First-principles data

At the r2SCAN+rVV10 level, AuRh2Y6Te3 (C2/m) shows a calculated SOC-corrected band gap of 0.00 eV.
At the OFR2 level, pyrite-type NiS2 (Pa-3) shows an elastic modulus C33 of 188 GPa, an elastic modulus C44 of 64.1 GPa and an elastic modulus C66 of 64.1 GPa.
At the r2SCAN+rVV10 shifted to the HSE06 gap level, C11H11BrN2O2S (P-1) shows a principal refractive index at 589 nm (36° from b) of 1.64, a refractive index at 589 nm at 5° to the c axis of 1.93 and a n (λ = 589 nm, E at 42° to a) of 2.02.
At the r2SCAN+D3 level, Li2O (Fm-3m) shows a lattice parameter along the a axis of 4.527 Å. As measured, Li2O (Fm-3m) has a = 4.61 Å (300 K, neutron diffraction).
According to r2SCAN, Ir2RuFe (P4/mmm) has a heat of formation of -0.08 eV atom⁻¹.
According to r2SCAN+rVV10 shifted to the HSE06 gap, PuU2K2Se6 (C2/m) has a calculated absorption onset energy minus bandgap of 0.08 eV, a direct optical absorption onset E_onset at 10 μm⁻¹ of 0.64 eV, an α_dir(589 nm) of 6.5 per μm and a photovoltaic efficiency limit of a 0.5 μm film from direct optical transitions of 15.2 %.
According to r2SCAN+rVV10 with HSE06 band edges, Cmcm ZrSi2(010) on P43212 SiO2(101), fit 3 (remark: this method failed a lab check: a barrier's change between two metals on one substrate) has an electron barrier height of 2.82 eV and a hole barrier height of 4.77 eV.
At the r2SCAN level, Li2B3O4F3 (P212121) (at 300 K) shows a cutoff frequency for 50% of the phonon heat transport in 100 nm grains of 57 cm⁻¹ and a cutoff frequency for 90% of the phonon heat transport in 100 nm grains of 615 cm⁻¹.
At the r2SCAN+rVV10 level, GdScCl6 (C2) shows an E above hull of 37 meV atom⁻¹, a cohesive energy of 4.61 eV atom⁻¹ and a calculated density of 3.06 g/cm3.
According to r2SCAN, Ta2ScC2 (C2/c) has an EFG tensor eigenvalue Vzz for Sc of -1.36 ×10²¹ V/m², an EFG asymmetry parameter η at the Sc site of 0.68, a Sc quadrupolar coupling constant CQ (absolute value) of 7.21 MHz, a highest nuclear quadrupole resonance frequency of scandium of 1.47 MHz, an EFG tensor eigenvalue Vzz for C of -0.98 ×10²¹ V/m² and an EFG asymmetry parameter η at the C site of 0.69.
According to HSE06, Ga2Si2Se7 (C2/m) has a calculated band gap of 0.61 eV.
According to HSE06, a Ca vacancy in petedunnite (ZnCaSi2O6) has a (-/2-) thermodynamic transition level above the valence band edge of 1.16 eV and a (-/2-) thermodynamic transition level below the conduction band edge of 5.02 eV.
At the PBEsol level, AlCoFeMnSc2 (P21/m) (1 + 1 superlattice) shows a cell volume per atom of 14.2 Å3/atom.
At the r2SCAN+rVV10 level, C10H8MnN6O4S2 (P-1) shows a n(Mn 3d) per atom summed over filled states of 5.1, a centre of gravity of the occupied Mn 3d states with respect to the top of the valence band of -2.22 eV, a n(C 2p) per atom summed over filled states of 2.4, a centre of gravity of the occupied C 2p states with respect to the top of the valence band of -6.38 eV, a n(O 2p) per atom summed over filled states of 4.5 and a centre of gravity of the occupied O 2p states with respect to the top of the valence band of -4.54 eV.
At the r2SCAN level, the (01-12) face of SrTiB2O6 (R-3) (top layer half a layer of O, then B, O, half a layer of O and SrTi) shows an out-of-plane displacement of outer oxygen atoms (positive away from the slab centre) of -1.82 Å.
At the HSE06 level, K2GeTeO6 (R3) shows a calculated band gap of 4.78 eV.
At the r2SCAN level, Bi2ClF5 (Immm) shows an EFG tensor eigenvalue Vzz for Bi of 9.23 ×10²¹ V/m², an EFG asymmetry parameter η at the Bi site of 0.87, a Bi quadrupolar coupling constant CQ (absolute value) of 94.1 MHz, a highest nuclear quadrupole resonance frequency of bismuth of 14.7 MHz, an EFG tensor eigenvalue Vzz for Cl of -8.90 ×10²¹ V/m² and an EFG asymmetry parameter η at the Cl site of 0.18.
According to r2SCAN shifted to the HSE06 gap, SrCaMnS3 (Pnma) has a direct optical absorption onset E_onset at 1 μm⁻¹ of 3.38 eV, a calculated absorption onset energy minus bandgap of 0.30 eV, a direct optical absorption onset E_onset at 10 μm⁻¹ of 3.76 eV, an α_dir(589 nm) of 0.00 per μm and a photovoltaic efficiency limit of a 0.5 μm film from direct optical transitions of 1.7 %.
At the r2SCAN level, InZr4C2 (R-3m) shows a CIELAB lightness L* of 73, a CIE 1976 a* coordinate of 5, a b* of 2 and a C*ab of 6.
At the rVV10 level, a two-dimensional structure of ordered ZrSe0.5Te1.5 (P-3m1) (1 layer) shows a cleaving energy of 0.42 J m-2.
According to PBEsol, HgOs5Ti4Hf2 (P4/mmm) has a heat of formation of -0.58 eV atom⁻¹.
At the PBEsol level, the (11-20) face of ordered In0.4Al0.6P (R3m) (6.0 Å film) shows an E_vac − E_VBM of 5.53 eV.
At the r2SCAN level, Na3Sn2ClF6 (R-3c) shows a static dielectric constant ε0 of 10.9.
At the PBEsol level, CrPt9Ag2 (P4/mmm) (spins alternating (001) planes) shows a cell volume per atom of 15.0 Å3/atom.
At the r2SCAN+rVV10 level, cotunnite-type BaCl2 shows an incompressibility of 36 GPa. When it is measured, the bulk modulus is 47.2 GPa.
At the HSE06 level, Au6Cu2Ge (C2/m) shows a calculated band gap of 0.00 eV.
At the r2SCAN+U level, α-Ni2P2O7 (at 600 K) shows a median phonon mean free path for heat conduction of 18 nm, a median velocity of the phonons responsible for heat conduction of 3.5 km/s and a median phonon lifetime (heat-carrying modes) of 4.3 ps.
At the r2SCAN level, Y2Au4Ga5 (Fmmm) shows a bulk resistivity times mean free path along the axis where the product is largest of 23.8 ×10⁻¹⁶ Ω m².
At the r2SCAN level, GaIn2MgSr (I-4m2) shows a cell volume per atom of 26.2 Å3/atom.
According to r2SCAN+rVV10 shifted to the HSE06 gap, RuCaNa2Cl8 (P2/m) has a calculated absorption onset energy minus bandgap of 0.02 eV, a direct optical absorption onset E_onset at 10 μm⁻¹ of 2.09 eV and a photovoltaic efficiency limit of a 0.5 μm film from direct optical transitions of 16.1 %.
At the r2SCAN+rVV10 and r2SCAN level, Hg2MgSe2S (Cmc21) shows an elastic tensor component C11 of 74.7 GPa, an elastic tensor component C12 of 48.0 GPa, an elastic tensor component C13 of 39.7 GPa, an elastic tensor component C22 of 74.4 GPa, an elastic tensor component C23 of 40.4 GPa and an elastic tensor component C33 of 88.2 GPa.
At the PET-OMat-S+D3(BJ) (machine-learned potential) level, AgLuSe2 (P-421m) shows a lowest zone-center optical phonon frequency (negative if imaginary) of 45.50 cm⁻¹.